| Compound | Space group | System | Method | Result | experiment |
|---|---|---|---|---|---|
| monoclinic thulium niobate | - | - | r2SCAN | principal component of the electric field gradient at the niobium site -9.71 ×10²¹ V/m²; Nb-site field-gradient asymmetry parameter 0.61; magnitude of the Nb quadrupole coupling constant 75.2 MHz; highest ν_NQR(Nb) 12.1 MHz | - |
| NbVCo | Imma | - | r2SCAN | Re(ε) at 633 nm 2.4; imaginary part of the relative permittivity at 633 nm 33 | - |
| Li₃Tl | Fm-3m | - | r2SCAN | per-atom electron population of the occupied Tl(6s) states 1.6; thallium 6s band centre (filled states only, Fermi level at zero) -6.69 eV; per-atom electron population of the occupied Tl(6p) states 3.0; thallium 6p band centre (filled states only, Fermi level at zero) -1.27 eV | - |
| FrNpF6 | P-1 | - | r2SCAN+U | average net Bader charge per Fr atom 0.97 e; average net Bader charge per Np atom 3.04 e; average net Bader charge per F atom -0.67 e | - |
| Rb₂Li₁₄Pb₃O₁₄ | Immm | - | r2SCAN | root mean square displacement (RMSD) of Pb along the crystallographic a axis at 298 K 0.063 Å; u_rms(Pb) along b at 298 K 0.070 Å; u_rms of Pb along c at 298 K 0.064 Å; root mean square displacement (RMSD) of O along the crystallographic a axis at 298 K 0.081 Å; u_rms(O) along b at 298 K 0.091 Å; u_rms of O along c at 298 K 0.091 Å | - |
| Sc₂ZrInB | P4/mmm | - | r2SCAN | principal component of the electric field gradient at the scandium site -10.0 ×10²¹ V/m²; Sc-site field-gradient asymmetry parameter 0.14; magnitude of the Sc quadrupole coupling constant 53.4 MHz; highest ν_NQR(Sc) 11.4 MHz; principal component of the electric field gradient at the zirconium site -26.0 ×10²¹ V/m²; Zr-site field-gradient asymmetry parameter 0.00 | - |
| SrW₈O₂₄ | I-42m | - | r2SCAN+U | minimum W–O interatomic distance 1.79 Å; minimum Sr–O interatomic distance 2.66 Å | - |
| defect chalcopyrite cadmium indium telluride | I-4 | - | r2SCAN+rVV10 | enthalpy of formation -0.47 eV per atom | - |
| RbAg₃Se₂ | C2/m | - | r2SCAN | distance to the convex hull 0.0 meV atom⁻¹; crystal binding energy relative to isolated atoms 2.92 eV per atom; crystal density 6.24 g cm⁻³ | - |
| CsEuAg₂Te₄ | P4mm | - | r2SCAN+rVV10 | charge-current spin polarization P_j -33 % | - |
| M'-yttrium tantalate | P2/c | - | r2SCAN | directionally averaged linear thermal expansion coefficient α_L at 100 K 4.0 ppm/°C; directionally averaged linear thermal expansion coefficient α_L at 200 K 6.9 ppm/°C; directionally averaged linear thermal expansion coefficient α_L at room temperature 8.3 ppm/°C; directionally averaged linear thermal expansion coefficient α_L at 400 K 9.0 ppm/°C; directionally averaged linear thermal expansion coefficient α_L at 500 K 9.3 ppm/°C; directionally averaged linear thermal expansion coefficient α_L at 700 K 9.7 ppm/°C | YTaO4 (C2/c): linear thermal expansion coefficient 10 10⁻⁶/K (polycrystal, 298 to 1673 K, push-rod dilatometry) |
| Im-3m Ra(100) on P-4m2 AlGaAs2(001) [zincblende (100)] | - | - | r2SCAN+rVV10 | shortest nearest-neighbor distance across the interface 3.08 Å; interfacial dipole -2.16 eV | - |
| AgSeO4 | C2/c | - | r2SCAN | magnetic moment 0.17 μB per atom | - |
| C₂H₃BF₄LiN | P2₁/c | - | r2SCAN+rVV10 | root mean square displacement (RMSD) of Li along the crystallographic a axis at 298 K 0.180 Å; u_rms(Li) along b at 298 K 0.183 Å; u_rms of Li along c at 298 K 0.173 Å; root mean square displacement (RMSD) of B along the crystallographic a axis at 298 K 0.170 Å; u_rms(B) along b at 298 K 0.177 Å; u_rms of B along c at 298 K 0.165 Å | - |
| Zr₃IrCoNiAl₃ | P-6 | - | PBEsol | room-temperature resistivity 42.2 μΩ cm | - |
| Sc₂VAsO₈ | I-4 | uniaxially strained by +2% along [001] | HSE06 | ⟨ε_⊥⟩ -0.425 % | - |